Computed values

Formula & Symmetry & System & Method & Remark & Result & observed \\
\hline
Mg14ZnNiO16 & P4/mmm & - & r2SCAN+U & - & vibrational contribution to the free energy at 50 K 72 meV per atom; vibrational contribution to the free energy at 100 K 72 meV per atom; vibrational contribution to the free energy at 200 K 67 meV per atom; vibrational contribution to the free energy at 298 K 56 meV per atom; vibrational contribution to the free energy at 600 K -14 meV per atom; vibrational contribution to the free energy at 1000 K -162 meV per atom & - \\
AuSnTe & P213 & - & r2SCAN+rVV10 & - & reflectivity for light of wavelength 450 nm 57 %; reflectivity for light of wavelength 550 nm 58 %; reflectivity for light of wavelength 633 nm 55 %; reflectivity for light of wavelength 650 nm 54 % & - \\
langbeinite-type W3Mg2Rb2O12 & - & - & derived from HSE06, and from the study of self-trapping (r2SCAN, with the carrier's self-interaction removed), with any spin-orbit correction & - & computed band gap (including any spin-orbit correction) minus the self-trapped electron level depth 3.33 eV & - \\
CaAu2Sn & P63/mmc & - & r2SCAN meta-GGA & metallic, and in good metals electrons carry most of the heat & bulk/shear modulus ratio 2.85; v_l 3.27 km/s; transverse sound velocity 1.60 km/s; Debye sound velocity v_D 1.79 km/s; Debye temperature 189 K; glass limit of κ_lat 0.45 W/mK & - \\
AlInN2 & Pna21 & N antisite on the In site & DD-RSH-CAM & - & transition level (2+/0) above E_v 1.48 eV; transition level (2+/0) below E_c 1.71 eV; acceptor level (0/-) above E_v 2.85 eV; acceptor level (0/-) below E_c 0.33 eV; double acceptor level (-/2-) above E_v 3.10 eV; double acceptor level (-/2-) below E_c 0.08 eV & - \\
ScMnRh6 & P4/mmm & - & r2SCAN meta-GGA & - & plasma frequency 4.01 eV; root-mean-square Fermi velocity 3.39 ×10⁵ m/s; ρλ 11.6 ×10⁻¹⁶ Ω m²; minimum plasma frequency 3.91 eV; largest principal value of ω_p 4.06 eV; ρλ product along the best axis 11.4 ×10⁻¹⁶ Ω m² & - \\
TaPb2ScO6 & P4/mbm & -1% strain applied along the [100] axis & r2SCAN meta-GGA & - & computed min. direct gap 2.177 eV & - \\
HgCu2GeTeSe3 & Cm & - & r2SCAN+rVV10 & - & n(Ge 4p) per atom summed over filled states 2.3; n(Te 5s) per atom summed over filled states 1.8; mean energy of the filled tellurium 5s states measured from the Fermi level -11.87 eV; n(Te 5p) per atom summed over filled states 4.5; mean energy of the filled tellurium 5p states measured from the Fermi level -3.32 eV; n(Se 4p) per atom summed over filled states 4.7 & - \\
WNbCsO6 & Imma & - & HSE06 hybrid DFT & - & computed direct band gap 4.34 eV; computed E_g (with SOC) 3.96 eV; computed minimum direct band gap with spin-orbit coupling 4.25 eV & WNbCsO6 (alloy, Fd-3m): band gap = 3.5 eV (diffuse reflectance) \\
Zn4MgSe5 & P3m1 & - & AMSET without the carriers' screening of phonons (r2SCAN's bands fitted to HSE06's, with spin-orbit coupling) & - & ratio of POP to total scattering rate for electrons in the pristine crystal at T = 900 K 96 %; n-type power factor anisotropy at 900 K (AMSET, best-axis peak over worst-axis value at the same doping) 3.0; maximum n-type power factor along the best axis at 900 K (AMSET) 4.9 μW/(cm K²); AMSET n-type conductivity at 900 K for n = 10¹⁹ cm⁻³ 83 S/cm; AMSET carrier mobility at an n-type doping level of 10¹⁹ cm⁻³ and T = 900 K 52 cm² V⁻¹ s⁻¹ & - \\
PdRh3Sb2 & Pmc21 & - & r2SCAN meta-GGA & - & unscreened free-electron (Drude) plasma energy 2.70 eV; smallest principal value of unscreened ħω_p 2.07 eV; first (lowest) plasmon energy 20.87 eV; negative of the ratio of the real to the imaginary part of the permittivity at 633 nm 0.03; solar energy absorption of an opaque layer 45 %; daylight transmission at 10 nm thickness 24 % & - \\
RbK2Tl2Cl5 & Immm & - & HSE06 hybrid DFT & - & computed bandgap 4.30 eV & - \\
FeZrCa2O6 & Fm-3m & - & r2SCAN+rVV10 & doubtful: the run may have ended in a false, metastable or unconverged electronic or spin state & DOS near E_F (about ±0.2 eV) 0.393 states/eV per atom; degree of spin polarisation around E_F -99.98 %; largest local magnetic moment (spin contribution) 1.782 μB & - \\
In3Pt on amorphous HfO2 & - & - & r2SCAN meta-GGA & a learned potential made the glass; this method failed a lab check: effective work function on HfO₂ & effective work function 4.033 eV & - \\
MgCuNaS2 & P2/c & - & r2SCAN shifted to the HSE06 gap & - & direct absorption onset at α = 1 μm⁻¹ 3.97 eV; computed excess of the optical onset over the energy gap 0.39 eV; direct absorption onset at α = 10 μm⁻¹ 4.37 eV; coefficient of direct absorption for 589 nm light 0.00 per μm; ideal solar cell efficiency η (thickness L = 0.5 μm, direct absorption) 0.0 % & - \\
ruthenium metal & - & - & r2SCAN meta-GGA & - & (s11 + s12) at T = 0 K 1.43 1/TPa; compliance coefficient S13 (0 K) -0.38 1/TPa; compliance coefficient S33 (0 K) 1.67 1/TPa & - \\
rhombohedral CuGaO2(11-20)/hexagonal MoSe2(0001) stack & - & - & r2SCAN+rVV10 & - & ideal work of separation 0.487 J m⁻²; shortest distance across the interface 2.90 Å; potential step due to the interface dipole 0.177 eV & - \\
Sc3AuO6 & P-1 & - & r2SCAN meta-GGA & - & C11 284 GPa; C12 110 GPa; C13 133 GPa; C22 410 GPa; C23 129 GPa; C33 244 GPa & - \\
CrK2OF5 & Cmcm & - & r2SCAN+U & - & Bader volume averaged over K sites 18.7 Å3; Bader volume averaged over Cr sites 6.0 Å3; Bader volume averaged over O sites 16.0 Å3; Bader volume averaged over F sites 14.9 Å3 & - \\
Au2V & Immm & absolute temperature 600 K & r2SCAN meta-GGA & - & cubic anharmonicity of the forces at classical thermal amplitudes as a percentage of the harmonic term 28; percentage contribution of four-phonon processes to the scattering of heat-carrying phonons 23; 100 × κ_C/(κ_P + κ_C) 2 & - \\
Ca6Sb2AsP & P21/c & As vacancy & HSE06 hybrid DFT & - & triple donor level (3+/2+) above E_v 0.06 eV; triple donor level (3+/2+) below E_c 1.63 eV; double donor level (2+/+) above E_v 0.75 eV; double donor level (2+/+) below E_c 0.94 eV; donor level (+/0) above E_v 1.61 eV; donor level (+/0) below E_c 0.08 eV & - \\
CsAgUTe3 & Cmcm & - & r2SCAN+rVV10 shifted to the HSE06 gap & - & n(0) 2.63; high-frequency relative permittivity 6.94; refractive index n (λ = 589 nm) 2.67; long-wavelength birefringence 0.353; birefringence at a wavelength of 589 nm 0.215; direct absorption onset at α = 1 μm⁻¹ 1.89 eV & - \\
CdKAsCl6 & P312 & - & r2SCAN with spin–orbit coupling & - & SOC-induced valence-band spin splitting 0.00 meV; conduction-band spin splitting Δ_c 170 meV & - \\
octalithium plumbate & R-3 & - & r2SCAN meta-GGA & - & V_zz(Pb) -4.49 ×10²¹ V/m²; electric field gradient asymmetry η at the lead nucleus 0.00; V_zz(O) 6.51 ×10²¹ V/m²; electric field gradient asymmetry η at the oxygen nucleus 0.12; O NQCC (absolute value) 4.03 MHz; highest NQR transition frequency for O 1.21 MHz & - \\